MoRh3Al2 [P4/mmm], -1.5% uniaxial strain along [001]
functional: DFT-HSE06
V/N: 13.3 Å³ per atom

C6H4S4 [P-1], at 0.5 GPa
functional: r2SCAN+rVV10
V/N: 13.5 Å³ per atom
measured: C6H4S4 (P-1) at ambient pressure: volume 14.46 Å³/atom (100 K, diffraction)